When ErLiS2 (space group No. 194) is calculated with rev-vdW-DF2, the density is 4.85 g/cm3 and the formation energy with respect to competing phases is 55 meV atom⁻¹.

We ran r²SCAN on As2PtRb2 (space group No. 63) and found that its calculated energy band gap is 0.69 eV.

We ran r²SCAN on Ca3Cu2Zn2P4 (space group P-3m1) (remark: without LO-TO splitting) and found that its top zone-centre optical mode is 322 cm⁻¹.

When BiSeCl (bismuth selenochloride) (space group No. 62) is calculated with HSE, the calculated Eg^dir is 2.03 eV.

We ran r²SCAN on B4Lu3Y (space group No. 187) (remark: the magnetic order is undecided) and found that its largest site-resolved magnetic moment is 0.30 μB, its magnetic polarization J is 0.06 T, its absolute spin polarisation at the Fermi level is 7 % and its ferromagnetic stabilization energy relative to the lowest competing magnetic order is 2 meV per magnetic atom.

We ran HSE on Li8PtN2 (space group P6/mmm) and found that its calculated energy band gap is 0.00 eV.

We ran r²SCAN on Li2MgGe (space group Pmmn) and found that its density is 2.69 g/cm3, its formation energy with respect to competing phases is 32 meV atom⁻¹, its cohesive energy is 2.54 eV atom⁻¹ and its DOS at the Fermi level is 0.15 per eV per atom.

We ran LDA+SOC on antifluorite Li2Te (space group Fm-3m) and found that its volume per atom is 21.6 Å³ per atom. Experiment gives Li2Te (Fm-3m) a volume of 22.93 Å³/atom (diffraction).